DFT (r2SCAN) run on monoclinic Ba-Sr-Ca compound Ba2Sr6Ca [C2/m, no. 12] finished: hull distance = 38 meV atom⁻¹, cohesive energy per atom = 1.85 eV/atom, DOS at the Fermi level = 0.69 per eV per atom, band value of the electronic specific heat coefficient = 14.58 mJ/(mol K²), calculated density = 2.71 g/cm³
DFT (r2SCAN) run on orthorhombic Ba-Ca-Ag compound BaCaAg [Pmm2, no. 25] finished: hull distance = 64 meV atom⁻¹, cohesive energy per atom = 2.48 eV/atom, DOS at the Fermi level = 0.75 per eV per atom, band value of the electronic specific heat coefficient = 5.31 mJ/(mol K²), calculated density = 3.86 g/cm³
DFT (r2SCAN) run on NbRuIr2 [P4/mmm] finished: hull distance = 0.0 meV atom⁻¹, cohesive energy per atom = 7.29 eV/atom, DOS at the Fermi level = 0.66 per eV per atom, band value of the electronic specific heat coefficient = 6.20 mJ/(mol K²), calculated density = 16.34 g/cm³, ΔH_f (incl. SOC) = -0.547 eV/atom
DFT (r2SCAN) run on orthorhombic Hf-In compound Hf5In [Cmmm, no. 65] finished: hull distance = 18 meV atom⁻¹, cohesive energy per atom = 5.81 eV/atom, DOS at the Fermi level = 1.10 per eV per atom, band value of the electronic specific heat coefficient = 15.60 mJ/(mol K²), calculated density = 12.69 g/cm³, ΔH_f (incl. SOC) = -0.105 eV/atom
DFT (r2SCAN) run on MnPt4 [C2/m] finished: hull distance = 13 meV atom⁻¹, cohesive energy per atom = 5.60 eV/atom, DOS at the Fermi level = 0.82 per eV per atom, band value of the electronic specific heat coefficient = 9.65 mJ/(mol K²), calculated density = 18.42 g/cm³, ΔH_f (incl. SOC) = -0.387 eV/atom
DFT (r2SCAN) run on monoclinic barium platinum silicide Ba2PtSi [P2_1/m, no. 11] finished: hull distance = 71 meV atom⁻¹, cohesive energy per atom = 4.37 eV/atom, DOS at the Fermi level = 0.46 per eV per atom, band value of the electronic specific heat coefficient = 4.28 mJ/(mol K²), calculated density = 6.60 g/cm³, ΔH_f (incl. SOC) = -0.748 eV/atom
DFT (r2SCAN) run on monoclinic La-Ru-Cu compound La4Ru2Cu [Cm, no. 8] finished: hull distance = 75 meV atom⁻¹, cohesive energy per atom = 4.81 eV/atom, DOS at the Fermi level = 0.66 per eV per atom, band value of the electronic specific heat coefficient = 10.85 mJ/(mol K²), calculated density = 7.14 g/cm³
DFT (r2SCAN) run on orthorhombic La-Zn compound LaZn3 [Cmcm, no. 63] finished: hull distance = 21 meV atom⁻¹, cohesive energy per atom = 2.45 eV/atom, DOS at the Fermi level = 0.82 per eV per atom, band value of the electronic specific heat coefficient = 7.72 mJ/(mol K²), calculated density = 6.93 g/cm³
DFT (r2SCAN) run on Ta5Nb5Rh2 [C2/m] finished: hull distance = 50 meV atom⁻¹, cohesive energy per atom = 7.10 eV/atom, DOS at the Fermi level = 0.61 per eV per atom, band value of the electronic specific heat coefficient = 17.3 mJ/(mol K²), calculated density = 12.65 g/cm³, ΔH_f (incl. SOC) = -0.201 eV/atom
DFT (r2SCAN) run on tetragonal Ti2Fe2Rh2InAl [P-4m2, no. 115] finished: hull distance = 101 meV atom⁻¹, cohesive energy per atom = 4.98 eV/atom, DOS at the Fermi level = 0.35 per eV per atom, band value of the electronic specific heat coefficient = 6.56 mJ/(mol K²), calculated density = 7.97 g/cm³
DFT (r2SCAN) run on orthorhombic cerium iridium boride CeIr2B2 [Fddd, no. 70] finished: hull distance = 0.0 meV atom⁻¹, cohesive energy per atom = 6.95 eV/atom, DOS at the Fermi level = 0.53 per eV per atom, band value of the electronic specific heat coefficient = 6.25 mJ/(mol K²), calculated density = 12.05 g/cm³, ΔH_f (incl. SOC) = -0.816 eV/atom [experiment: Sommerfeld coefficient = 73 mJ/(mol K²) (in the ferromagnetic state, from 0.4 to 4.5 K, from the specific heat, on a polycrystal)]
DFT (r2SCAN) run on orthorhombic calcium vanadium oxide CaV4O10 [Pmm2, no. 25] finished: hull distance = 41 meV atom⁻¹, cohesive energy per atom = 5.98 eV/atom, DOS at the Fermi level = 0.29 per eV per atom, band value of the electronic specific heat coefficient = 10.3 mJ/(mol K²), calculated density = 3.49 g/cm³
DFT (r2SCAN) run on orthorhombic Ti-Nb-Sn compound Ti3Nb3Sn2 [Pmm2, no. 25] finished: hull distance = 56 meV atom⁻¹, cohesive energy per atom = 5.25 eV/atom, DOS at the Fermi level = 1.10 per eV per atom, band value of the electronic specific heat coefficient = 20.80 mJ/(mol K²), calculated density = 7.44 g/cm³, ΔH_f (incl. SOC) = -0.270 eV/atom
DFT (r2SCAN) run on tetragonal Zr-Pd-Sn compound ZrPd9Sn2 [P4/mmm, no. 123] finished: hull distance = 0.0 meV atom⁻¹, cohesive energy per atom = 4.71 eV/atom, DOS at the Fermi level = 0.21 per eV per atom, band value of the electronic specific heat coefficient = 5.9 mJ/(mol K²), calculated density = 11.12 g/cm³, ΔH_f (incl. SOC) = -0.617 eV/atom
DFT (r2SCAN) run on Mn2Al3 [P-1] finished: hull distance = 31 meV atom⁻¹, cohesive energy per atom = 3.71 eV/atom, DOS at the Fermi level = 0.42 per eV per atom, band value of the electronic specific heat coefficient = 4.95 mJ/(mol K²), calculated density = 4.48 g/cm³
DFT (r2SCAN) run on hexagonal calcium lanthanum nickel germanide CaLaNi4Ge2 [P-6m2, no. 187] finished: hull distance = 25 meV atom⁻¹, cohesive energy per atom = 4.55 eV/atom, DOS at the Fermi level = 0.58 per eV per atom, band value of the electronic specific heat coefficient = 10.88 mJ/(mol K²), calculated density = 6.55 g/cm³
DFT (r2SCAN) run on monoclinic Ca-Au-Ga compound Ca2Au3Ga [Cm, no. 8] finished: hull distance = 2 meV atom⁻¹, cohesive energy per atom = 3.65 eV/atom, DOS at the Fermi level = 0.52 per eV per atom, band value of the electronic specific heat coefficient = 7.32 mJ/(mol K²), calculated density = 9.41 g/cm³, ΔH_f (incl. SOC) = -0.778 eV/atom
DFT (r2SCAN) run on trigonal Ba3CaSb2O6 [P-3m1, no. 164] finished: hull distance = 81 meV atom⁻¹, cohesive energy per atom = 4.92 eV/atom, DOS at the Fermi level = 0.26 per eV per atom, band value of the electronic specific heat coefficient = 7.4 mJ/(mol K²), calculated density = 5.93 g/cm³, ΔH_f (incl. SOC) = -2.390 eV/atom
DFT (r2SCAN) run on orthorhombic Y-Cu-In compound YCuIn [Pmma, no. 51] finished: hull distance = 26 meV atom⁻¹, cohesive energy per atom = 3.95 eV/atom, DOS at the Fermi level = 0.49 per eV per atom, band value of the electronic specific heat coefficient = 3.45 mJ/(mol K²), calculated density = 7.00 g/cm³
DFT (r2SCAN) run on tetragonal Mg-Hf-Zr-Rh compound Mg2HfZrRh4 [P4/mmm, no. 123] finished: hull distance = 1 meV atom⁻¹, cohesive energy per atom = 5.53 eV/atom, DOS at the Fermi level = 0.22 per eV per atom, band value of the electronic specific heat coefficient = 4.08 mJ/(mol K²), calculated density = 9.48 g/cm³, ΔH_f (incl. SOC) = -0.878 eV/atom
DFT (r2SCAN) run on trigonal Sr-Mg-Ag-In compound SrMg2Ag2In [P-3m1, no. 164] finished: hull distance = 118 meV atom⁻¹, cohesive energy per atom = 2.44 eV/atom, DOS at the Fermi level = 0.41 per eV per atom, band value of the electronic specific heat coefficient = 5.88 mJ/(mol K²), calculated density = 5.35 g/cm³
DFT (r2SCAN) run on hexagonal Ti-Fe-Al compound Ti6FeAl2 [P-62m, no. 189] finished: hull distance = 60 meV atom⁻¹, cohesive energy per atom = 4.68 eV/atom, DOS at the Fermi level = 0.99 per eV per atom, band value of the electronic specific heat coefficient = 21.06 mJ/(mol K²), calculated density = 4.55 g/cm³
DFT (r2SCAN) run on NiIr2Ga3 [P-3m1] finished: hull distance = 57 meV atom⁻¹, cohesive energy per atom = 4.95 eV/atom, DOS at the Fermi level = 0.25 per eV per atom, band value of the electronic specific heat coefficient = 3.54 mJ/(mol K²), calculated density = 13.49 g/cm³, ΔH_f (incl. SOC) = -0.365 eV/atom
DFT (r2SCAN) run on tetragonal La-Sc-Ag compound LaSc3Ag2 [P4/mmm, no. 123] finished: hull distance = 47 meV atom⁻¹, cohesive energy per atom = 3.77 eV/atom, DOS at the Fermi level = 0.76 per eV per atom, band value of the electronic specific heat coefficient = 10.80 mJ/(mol K²), calculated density = 5.78 g/cm³
r2SCAN+rVV10 run on rhombohedral MnCr2GeTe6 [R3, no. 146] finished: hull distance = 92 meV atom⁻¹, cohesive energy per atom = 3.30 eV/atom, DOS at the Fermi level = 0.29 per eV per atom, band value of the electronic specific heat coefficient = 6.9 mJ/(mol K²), calculated density = 6.31 g/cm³, ΔH_f (incl. SOC) = -0.290 eV/atom
r2SCAN+rVV10 run on monoclinic La6IrP2Se3 [C2/m, no. 12] finished: hull distance = 26 meV atom⁻¹, cohesive energy per atom = 5.92 eV/atom, DOS at the Fermi level = 0.46 per eV per atom, band value of the electronic specific heat coefficient = 13.0 mJ/(mol K²), calculated density = 6.59 g/cm³, ΔH_f (incl. SOC) = -1.895 eV/atom
DFT (r2SCAN) run on Mg2MoGa3 [Cmcm] finished: hull distance = 0.0 meV atom⁻¹, cohesive energy per atom = 3.15 eV/atom, DOS at the Fermi level = 0.21 per eV per atom, band value of the electronic specific heat coefficient = 3.00 mJ/(mol K²), calculated density = 5.61 g/cm³
DFT (r2SCAN) run on cubic Gd-Rh-Cd compound GdRh4Cd [F-43m, no. 216] finished: hull distance = 1 meV atom⁻¹, cohesive energy per atom = 4.90 eV/atom, DOS at the Fermi level = 0.83 per eV per atom, band value of the electronic specific heat coefficient = 11.76 mJ/(mol K²), calculated density = 11.07 g/cm³
DFT (r2SCAN) run on Y5Sc4Ir4 [I4/m] finished: hull distance = 70 meV atom⁻¹, cohesive energy per atom = 5.73 eV/atom, DOS at the Fermi level = 1.07 per eV per atom, band value of the electronic specific heat coefficient = 32.6 mJ/(mol K²), calculated density = 7.84 g/cm³, ΔH_f (incl. SOC) = -0.708 eV/atom
DFT (r2SCAN) run on LiIrSb [P4/nmm] finished: hull distance = 0.0 meV atom⁻¹, cohesive energy per atom = 4.23 eV/atom, DOS at the Fermi level = 0.46 per eV per atom, band value of the electronic specific heat coefficient = 3.24 mJ/(mol K²), calculated density = 9.68 g/cm³, ΔH_f (incl. SOC) = -0.461 eV/atom
DFT (r2SCAN) run on rhombohedral strontium copper fluoride SrCuF6 [R-3m, no. 166] finished: hull distance = 0.0 meV atom⁻¹, cohesive energy per atom = 3.80 eV/atom, DOS at the Fermi level = 0.32 per eV per atom, band value of the electronic specific heat coefficient = 6.00 mJ/(mol K²), calculated density = 4.49 g/cm³
DFT (r2SCAN) run on tetragonal lanthanum cobalt silicide LaCoSi3 [I4mm, no. 107] finished: hull distance = 0.0 meV atom⁻¹, cohesive energy per atom = 5.15 eV/atom, DOS at the Fermi level = 0.37 per eV per atom, band value of the electronic specific heat coefficient = 4.35 mJ/(mol K²), calculated density = 5.60 g/cm³